| Formula | Space group | System | Method | Result | measured |
|---|---|---|---|---|---|
| tetragonal CoGa$_3$ intermetallic | P4$_2$/mnm, No. 136 | - | DFT-LDA | unit-cell parameter a 6.102 Å; cell length c 6.294 Å | a = 6.26, c = 6.48 Å (CoGa3 type, tP16) |
| orthorhombic copper magnesium chloride Cu$_2$MgCl$_4$ | Aem2, No. 39 | at a pressure of 0.5 GPa | DFT (PBEsol) | unit-cell parameter a 7.355 Å; unit-cell edge length b 7.649 Å; cell length c 10.52 Å; D$_{calc}$ 3.290 g/cm3; average nearest-neighbour interatomic distance 2.275 Å; shortest Mg–X distance (X in the first shell) 2.330 Å | - |
| rhombohedral ordered SnGe$_{1.5}$Si$_{0.5}$N$_4$ | R3m, No. 160 | +1.5% uniaxial strain parallel to [0001] | r2SCAN meta-GGA | unit-cell parameter a 5.930 Å; cell length c 14.96 Å; D$_{calc}$ 6.511 g/cm3; average nearest-neighbour interatomic distance 1.940 Å; shortest Sn–X distance (X in the first shell) 2.015 Å; longest center-to-vertex distance in the Sn coordination polyhedron 2.147 Å | - |
| rhombohedral titanium indium nitride Ti$_2$InN | R3m, No. 160 | - | r2SCAN meta-GGA | unit-cell parameter a 3.064 Å; cell length c 21.20 Å; D$_{calc}$ 6.492 g/cm3; average nearest-neighbour interatomic distance 2.316 Å; shortest In–X distance (X in the first shell) 2.976 Å; longest center-to-vertex distance in the In coordination polyhedron 3.064 Å | Ti2InN (hexagonal, P63/mmc): density 6.54 g/cm³ (X-ray density) |
| marcasite-type FeSe$_2$ | Pnnm, No. 58 | - | revPBE+D3 | unit-cell parameter a 4.719 Å; unit-cell edge length b 5.694 Å; cell length c 3.540 Å | a = 4.788, b = 5.778, c = 3.582 Å (198 K, diffraction, on the paper's own axes) |
| monoclinic ordered In$_{0.5}$Al$_{0.5}$Se | Cc, No. 9 | $\mathrm{Bi_{Se}}$ (site 2 of 2), 1 in every 16 substituted | DFT (PBEsol) | unit-cell parameter a 9.843 Å; unit-cell edge length b 8.382 Å; cell length c 6.510 Å; average bond length at the dopant site (2 nearest neighbors) 2.699 Å; ΔV$_{atom}$/V$_{atom}$ -0.282 % | - |
| alpha-Si$_3$N$_4$ | - | $\mathrm{Te_{Si}}$ (site 2 of 2), 1 in every 12 substituted | r2SCAN meta-GGA | unit-cell parameter a 7.966 Å; cell length c 5.617 Å; average bond length at the dopant site (4 nearest neighbors) 2.054 Å; ΔV$_{atom}$/V$_{atom}$ 5.053 % | - |
| α′-NaV$_2$O$_5$ | - | - | r²SCAN+D4 | unit-cell parameter a 3.587 Å; unit-cell edge length b 11.227 Å; cell length c 4.726 Å | a = 3.611 Å (X-ray diffraction, on the paper's own axes) |